Simulation summary

trigonal NaCoRhF₆ (space group P312) | DFT-HSE06 | calculated electronic band gap: 4.18 eV
rhombohedral MnScSe₃ (space group R3̄) | DFT-HSE06 | calculated electronic band gap: 0.00 eV
orthorhombic SrAg₆Al₆ (space group Immm) | DFT-r2SCAN | calculated electronic band gap: 0.00 eV
cubic SrSn₃Se₄ (space group Pm3̄m) | MS0 | calculated electronic band gap: 0.00 eV
2H-BaNiO3 (space group P63/mmc), -1% biaxial strain in the (0001) plane | DFT-HSE06 | calculated electronic band gap: 3.23 eV
rhombohedral LaAlO₃ (space group R3̄c), +2.4% (101̄0) biaxial strain, out-of-plane dimension fixed | B3LYP | calculated electronic band gap: 5.78 eV; vs expt.: unstrained LaAlO3 (R-3c): band gap 5.6 eV (single crystal, optical measurement)
trigonal GaAl₂N₃ (space group P3̄m1) | B3PW91 | calculated electronic band gap: 4.62 eV; vs expt.: GaAl2N3 (alloy, P63mc): band gap 4.87 eV (film, optical transmittance and reflectance)
orthorhombic CoRhIr₄ (space group Pmmn) | DFT-r2SCAN | calculated electronic band gap: 0.00 eV
tetragonal CaAl₂S₄ (space group P4̄2m) | DFT-HSE06 | calculated electronic band gap: 3.59 eV; vs expt.: CaAl2S4 (Fddd): band gap 4.63 eV (single crystal, 300 K, optical energy gap)
monoclinic Hf₅S₇Se₃ (space group Cm), two-dimensional (2D) nanosheet, 1 monolayer | r²SCAN+D3(BJ) | calculated electronic band gap: 1.29 eV
rhombohedral Al₂CO (space group R3̄m) | GW (G0W0 from r²SCAN) | calculated electronic band gap: 2.30 eV
trigonal Ge₂Sb₂Te₅ | DFT-HSE06 | calculated electronic band gap: 0.53 eV; vs expt.: optical gap 0.5 eV (hexagonal)